Simulation summary

According to a hybrid's calculation of manganese's light (HSE06 ΔSCF on r2SCAN+U's structure, scaled to measurement), Mg3(BO3)F3 (space group P63/m) has a photon energy of Mn(II) emission of 1.878 eV.
At the r2SCAN+rVV10 shifted to the HSE06 gap level, AgKIBr6 (space group P1) shows a RI (long-wavelength limit) of 3.39, an electronic part of the relative permittivity (εel) of 11.5, a refractive index at 589 nm of 2.17, a double refraction at long wavelengths of 3.055, a birefringence at a wavelength of 589 nm of 1.840 and an absorption threshold for vertical transitions at α = 1 μm⁻¹ of 1.06 eV.
At the DFT-r2SCAN level, Eu2Li6P5 (space group I4/mmm) shows a 5d orbital population per Eu atom (occupied states) of 1.7, a 4f orbital population per Eu atom (occupied states) of 6.8, an EF-referenced center of mass of the occupied Eu 4f partial DOS of -0.52 eV, a 3p orbital population per P atom (occupied states) of 4.1 and an EF-referenced center of mass of the occupied P 3p partial DOS of -2.58 eV.
According to DFT-r2SCAN, Pt5Ca (space group P6/mmm) has a Δa/a (%) per 1% ΔV/V of 0.40 and a percent c-axis strain at 1% volumetric strain of 0.21.
At the band alignment in G0W0 (on r2SCAN's bands) level, BiAlCdTe (11-20) (space group R3m) shows an ionisation energy of the most stable surface (G₀W₀) of 5.41 eV and a surface electron affinity from one-shot GW of 4.62 eV.
According to PET-OMAD-S (machine-learned potential), Ti4MoSi3 (space group Cmmm) (at 2 GPa) has a mean atomic volume of 14.3 Å³/atom.
At the DFT-r2SCAN level, Sn2AuPt9 (space group P4/mmm) shows a formation enthalpy of -0.23 eV per atom.
According to DFT-r2SCAN, AgSeO4 (space group P-1) has a formation energy relative to the convex hull of 28 meV/atom, an energy of cohesion of 3.26 eV per atom and a calculated density of 4.54 g cm⁻³.